Simulation summary

Formula, Symmetry, Functional, Cell volume per atom [Å³/atom], expt.
Al2SeS, "R3m, rhombohedral", rev-vdW-DF2, 23.4, -
BaLaN, "P4/nmm, tetragonal", vdW-DF3-opt1, 30.2, -
Ca2ZnO3, "P-3m1, trigonal", vdW-DF-C09, 12.2, -
Bi8Zr3Ti5O28, "P1, triclinic", r2SCANh, 13.6, -
K4P2O6·4H2O, "Cc, monoclinic", DFT-r2SCAN, 12.1, "volume = 12.09 Å³/atom (100 K, diffraction)"
C4H9N9O5, P-1, r2SCAN+rVV10, 8.7, "volume = 9.14 Å³/atom (150 K, diffraction)"
TlFe7Mo12O48, "P1, triclinic", r2SCAN+U, 16.6, -
Cr2Sn2S5, "Cmcm, orthorhombic", r2SCAN+rVV10, 19.6, -